RS-DDH gives Au1 Cs1 Mg1 Te2 (Cmme, #67) ((010) in-plane biaxial strain of +3%) a calculated band gap of 3.21 eV.
HSE06 predicts that Ba1 Cu1 Ga1 S3 (Cmcm, #63) has a calculated band gap of 0.76 eV.
As measured, unstrained FeGe (hexagonal kagome (CoSn type), P6/mmm) has a band gap of 0 eV (metallic, no gap). PBEsol+DMFT predicts that hexagonal FeGe (P6/mmm) (-1.5% biaxial strain in the (10-10) plane) has a calculated band gap of 0.00 eV.
LDA (VWN) gives Hf1 S2 Sn1 Te2 (P-3m1, #164) a calculated band gap of 0.00 eV.
r2SCAN gives K2 O4 Sn1 Ti1 (Pmmn, #59) a calculated band gap of 2.94 eV.
HSE06 predicts that C16H12N2O3 (P-1, #2) has a calculated band gap of 3.16 eV.
HSE06 predicts that As1 Ge1 Sb1 Sr2 (P21/m, #11) has a calculated band gap of 0.00 eV.
HSE06 predicts that Ba1 Cu1 S3 Sm1 (Cmcm, #63) (remark: 4f levels left out) has a calculated band gap of 2.06 eV.
HSE06 gives a (010) film of Ca2Pt2Cd (about 9 Å thick) a calculated band gap of 0.00 eV.
HSE06 predicts that C36H30N4 (P-1, #2) has a calculated band gap of 1.03 eV.
r2SCAN predicts that TiMn4Pt15 (P4/mmm) has a calculated band gap of 0.00 eV.
In experiments on unstrained N1 Y1 (Fm-3m), the band gap is 1.5 eV. GW (G0W0@PBEsol) predicts that N1 Y1 (P63/mmc, #194) (applied [1-100]–[11-20] shear of +3%) has a calculated band gap of 1.62 eV.
HISS+SOC gives Ir1 Ni1 Sr1 Zn1 (R3m, #160) a calculated band gap of 0.00 eV.
HSE06 gives O2 Rb1 Tm1 (R-3m, #166) (remark: 4f levels left out) a calculated band gap of 5.16 eV.
HSE06 predicts that Lu1 O1 P1 Zn1 (R-3m, #166) has a calculated band gap of 1.77 eV.
HSE06 predicts that Mn1 S1 (P42/mnm, #136) (in the unit cell of CdS) has a calculated band gap of 2.15 eV.
HSE06 gives Cd2Hg3S3Se2 (Imm2) (-2.4% biaxial strain in the (001) plane) a calculated band gap of 0.68 eV.
r2SCAN+D3(BJ) predicts that Br2 H2 Se2 Ti1 Zr1 (R3m, #160) ((0001) in-plane biaxial strain of -1.5%) has a calculated band gap of 1.40 eV.
PBEsol gives Ge2 Hf1 O8 Pb1 (Cmmm, #65) a calculated band gap of 0.82 eV.
DD-PBE0+SOC gives CsRbHCl (R3m) a calculated band gap of 6.03 eV.
GW (G0W0@r2SCAN) gives F6 Ni3 O6 Sb4 (I-43m, #217) a calculated band gap of 3.54 eV.
HSE06 gives AlGeSb (P-3m1) (on the lattice of GaGeSb) a calculated band gap of 0.00 eV.
HSE06 predicts that Hf3 N2 O3 (Cm, #8) has a calculated band gap of 4.43 eV.
r2SCAN predicts that Al1 La3 Pd3 (Cmcm, #63) has a calculated band gap of 0.00 eV.
HSE06 predicts that Ga2 Se1 Si1 (I-42d, #122) (in the unit cell of Ga2SiTe) has a calculated band gap of 1.18 eV.
Measurements on ScBr3 (R-3) find an optical gap of 3.5 eV (p to d band edge, approximate, optical absorption). G0W0 with spin-orbit coupling gives ScBr3 (R-3c) a calculated band gap of 4.58 eV.
RS-DDH predicts that Cd1 Hg2 Se1 Te2 (C2, #5) has a calculated band gap of 1.79 eV.
HSE06 gives Li1 O4 Pb1 Sc1 (Imma, #74) a calculated band gap of 2.58 eV.
r2SCAN gives NiPt5Ga2 (Pbam) a calculated band gap of 0.00 eV.
HSE06 predicts that PHF4 (P21/c) has a calculated band gap of 9.56 eV.
HSE06 gives Al1 K2 Li1 P2 (Ibam, #72) a calculated band gap of 2.64 eV.
Experiment gives Ba3 Lu4 O9 (R3) a band gap of 5.64 eV (powder, diffuse reflectance). PBEsol predicts that Ba3 Lu4 O9 (R32, #155) has a calculated band gap of 3.14 eV.